Reported measurements

[experimental] Yb4Rh7Ge6 (Im-3m, 34 atoms per cell, single crystal, single-crystal X-ray diffraction): unit-cell volume = 562.1 Å³, or 16.53 Å³ per atom
[experimental] ErP (Fm-3m, 8 atoms per cell, powder): unit-cell volume = 175.6 Å³, or 21.95 Å³ per atom
[experimental] Zn4Be3Si3O12S (genthelvite, P-43n, 46 atoms per cell, approximate, natural mineral): unit-cell volume = 535.4 Å³, or 11.64 Å³ per atom
[experimental] Sr3Fe2O7 (n = 2 Ruddlesden-Popper, I4/mmm, 24 atoms per cell, ceramic, 1173 K, oxygen-deficient (7-delta), in air, X-ray powder diffraction): unit-cell volume = 315.1 Å³, or 13.13 Å³ per atom
[experimental] Sc7BCl12 (R-3, hexagonal axes, Z = 3, diffraction): unit-cell volume = 1305 Å³, or 21.75 Å³ per atom
[experimental] W2Zr (C15 (Cu2Mg type), Fd-3m, Z = 8): unit-cell volume = 440.7 Å³, or 18.36 Å³ per atom
[experimental] SnH8C2Br3N (Pbca, 120 atoms per cell, diffraction): unit-cell volume = 1844 Å³, or 15.36 Å³ per atom
[experimental] H11S2N3O7 (Pna21, 92 atoms per cell, 302 K, diffraction): unit-cell volume = 784.8 Å³, or 8.53 Å³ per atom
[experimental] ThO2 (fluorite, Fm-3m, Z = 4, 1215 K): unit-cell volume = 179.9 Å³, or 14.99 Å³ per atom
[experimental] RbFeCl3 (CsNiCl3 type, P63/mmc, Z = 2): unit-cell volume = 259.9 Å³, or 25.99 Å³ per atom
[experimental] CaPb3 (L1_2, Pm-3m, 4 atoms per cell): unit-cell volume = 118.4 Å³, or 29.59 Å³ per atom
[experimental] BaY2NiO5 (Immm, 18 atoms per cell, diffraction): unit-cell volume = 245.7 Å³, or 13.65 Å³ per atom
[experimental] (NH4)6Sb4F12(SO4)3 (trigonal, P3, 183 atoms per cell, single crystal, 298 K, X-ray diffraction): unit-cell volume = 1911 Å³, or 10.44 Å³ per atom
[experimental] Dy2Be2GeO7 (P-421m, 24 atoms per cell, 300 K, powder XRD): unit-cell volume = 264 Å³, or 11.00 Å³ per atom
[experimental] SnBr4 (P21/c, 20 atoms per cell, diffraction): unit-cell volume = 779.1 Å³, or 38.96 Å³ per atom
[experimental] La2Sn2O7 (pyrochlore, Fd-3m, 88 atoms per cell, neutron powder diffraction): unit-cell volume = 1226 Å³, or 13.93 Å³ per atom